First-principles data

Within GGA-PBE, c-BN is found to have a shear modulus (Hill average) of 382.2 GPa, a Young's modulus (Hill average) of 855.5 GPa, an elastic constant C11 of 781.6 GPa, an elastic constant C12 of 170.9 GPa and an elastic constant C44 of 444.1 GPa. Experimentally, it has a shear modulus of 410 GPa (zincblende, ceramic, resonance ultrasound spectroscopy with micromechanics correction), a Young's modulus of 909.05 GPa (cubic, 298 K, isotropic aggregate average from single-crystal elastic constants), a C11 of 820 GPa (cubic, 298 K), a C12 of 190 GPa and a C44 of 480 GPa (cubic).
CdMgS2 [P3m1] was studied in PET-OMAD-S (machine-learned potential), where its shear modulus (Hill average) equals 16.27 GPa, its Young's modulus (Hill average) equals 44.60 GPa, its elastic constant C11 equals 80.14 GPa, its elastic constant C12 equals 49.67 GPa, its elastic constant C13 equals 42.47 GPa and its elastic constant C33 equals 86.64 GPa.
Within PET-MAD-S 1.6 (machine-learned potential), cubic Nb2WTa [Fm-3m] is found to have a shear modulus (Hill average) of 42.46 GPa, a Young's modulus (Hill average) of 116.3 GPa, an elastic constant C11 of 191.2 GPa, an elastic constant C12 of 128.2 GPa, an elastic constant C44 of 51.87 GPa and a Poisson's ratio (Hill average) of 0.370.
Within GGA-PBEsol, altaite (PbTe) is found to have a shear modulus (Hill average) of 27.55 GPa, a Young's modulus (Hill average) of 68.67 GPa, an elastic constant C11 of 126.6 GPa, an elastic constant C12 of 4.33 GPa and an elastic constant C44 of 15.08 GPa. In experiments on it, the shear modulus is 21.1 GPa (300 K, ultrasonic pulse-echo), the Young's modulus is 56 GPa (cubic, polycrystal, 293 K), the C11 is 107.95 GPa (single crystal, 303.2 K), the C12 is 7.68 GPa (302 K, ultrasonic pulse-echo) and the C44 is 13.22 GPa (single crystal, 300 K).
Within GGA-PBE, cubic ordered Sr0.75Ca0.25S [Pm-3m] is found to have a shear modulus (Hill average) of 33.55 GPa, a Young's modulus (Hill average) of 82.41 GPa, an energy of mixing from SrS and CaS in the Fm-3m structure of 20.71 meV/atom, a Poisson's ratio (Hill average) of 0.228, a longitudinal speed of sound in a polycrystal of 5.344 km/s and a transverse speed of sound in a polycrystal of 3.171 km/s.
Within GGA-PBEsol, cubic Pt3Pd [Pm-3m] is found to have a shear modulus (Hill average) of 72.49 GPa, a Young's modulus (Hill average) of 199.8 GPa, a highest zone-centre vibration of the computed cell of 213.6 cm⁻¹, an energy of mixing from Pd and Pt in the Fm-3m structure of -26.07 meV/atom, a Poisson's ratio (Hill average) of 0.378 and a longitudinal speed of sound in a polycrystal of 4.370 km/s.
Within GGA-PBEsol, PbCN2 [R-3m] is found to have a shear modulus (Hill average) of 18.66 GPa, a Young's modulus (Hill average) of 51.03 GPa, an elastic constant C11 of 78.55 GPa, an elastic constant C12 of 41.61 GPa and an elastic constant C13 of 56.47 GPa.
orthorhombic ScZrN2 [Pmmn] (SL with (m, n) = (2, 2)) was studied in PET-OMat-S (machine-learned potential), where its shear modulus (Hill average) equals 151.6 GPa, its Young's modulus (Hill average) equals 368.1 GPa, its Poisson's ratio (Hill average) equals 0.214, its longitudinal speed of sound in a polycrystal equals 8.500 km/s, its transverse speed of sound in a polycrystal equals 5.125 km/s and its elastic Debye temperature equals 740.8 K.